Simulation summary

r2SCAN+D3 gives monoclinic zirconia a theoretical min. direct gap of 4.22 eV. Experimentally, it has a smallest direct gap of 5.3 eV (monoclinic, electron energy loss spectroscopy). r2SCAN predicts that Sc4Mg3Co2 (P2/m) has a worst-axis resistivity scaling figure of merit ρ0 × λ of 35.5 ×10⁻¹⁶ Ω m². HSE06 gives ordered Ga0.5Al0.5N (R3m, rhombohedral) (+0.5% uniaxial strain along [11-20]) a theoretical band gap Eg of 4.0 eV. HSE06+SOC predicts that hole carriers in sodium chlorate (NaClO3) (P213, cubic) (remark: The holes are so heavy that they may hop rather than move in bands, which the calculation assumes) has a peak thermoelectric power factor per relaxation time at 300 K of 14 ×10¹⁰ W/(m K² s), a peak thermoelectric power factor per relaxation time at 600 K of 12 ×10¹⁰ W/(m K² s) and a peak thermoelectric power factor per relaxation time at 900 K of 11 ×10¹⁰ W/(m K² s). r2SCAN+rVV10 gives glassy Si19.1Mg10.3Al8.8O61.8 (remark: a learned potential made the glass; this method failed its lab check; its conductivities tend to be low) a vibrational thermal conductivity at 100 K in the Allen–Feldman model of 0.490 W/mK, a vibrational thermal conductivity at 150 K in the Allen–Feldman model of 0.711 W/mK, a vibrational thermal conductivity at 200 K in the Allen–Feldman model of 0.867 W/mK, a vibrational thermal conductivity at 250 K in the Allen–Feldman model of 0.976 W/mK, a vibrational thermal conductivity at 400 K in the Allen–Feldman model of 1.16 W/mK and a vibrational thermal conductivity at 500 K in the Allen–Feldman model of 1.23 W/mK. r2SCAN gives Rh2CaSb2 (P4/nmm, tetragonal) a N(EF) of 0.51 per eV per atom. r2SCAN+SOC predicts that Fe9Ta2Sc (R-3m, rhombohedral) has a scandium orbital moment m_orb for S ∥ c of -0.002 μ_B, a tantalum orbital moment m_orb for S ∥ c of -0.042 μ_B and an orbital magnetic moment of scandium with spins along the a axis of -0.003 μ_B. r2SCAN gives Sc2MgO4 (Imma, orthorhombic) a net spin moment of 0.0 μB/atom.